First-principles data

monoclinic Cu₃PSe₃S (Cm) by r²SCAN+rVV10 => net magnetic moment 0.0 μB per atom
rhombohedral Sn₂MnTe₄ (R3̄m) by v2-sregTM => net magnetic moment 0.5 μB per atom
cubic ZrTa₂ (Fd3̄m) by DFT-r2SCAN => net magnetic moment 0.3 μB per atom
cubic SrRuO₃ by rSCAN => net magnetic moment 0.4 μB per atom [observed: SrRuO3 (Pnma): net moment = 0.324 μB/atom (roughly, extrapolated to 0 K, by SQUID magnetometry, on a single crystal)]
orthorhombic KMn₂F₇ (Cmmm) by DFT-PBEsol => net magnetic moment 0.8 μB per atom
Y2FeSbO7 (Imma) by r²SCAN+U => net magnetic moment 0.0 μB per atom
rhombohedral NiAg₂Mn₂O₆ (R3), at 4 GPa by DFT-PBEsol => net magnetic moment 0.2 μB per atom
orthorhombic Sr₆PS₄ (Cmcm) by r²SCAN+rVV10 => net magnetic moment 0.1 μB per atom
tetragonal BeMnGa₄Se₈ (P4̄) by DFT-r2SCAN => net magnetic moment 0.0 μB per atom
monoclinic MgCo₃P₈O₂₄ (C2) by r²SCAN+U => net magnetic moment 0.0 μB per atom
monoclinic TeSO₄ (Cc) by r²SCAN+rVV10 => net magnetic moment 0.0 μB per atom
BiMnSiO5 (C2/c) by DFT-r2SCAN => net magnetic moment 0.0 μB per atom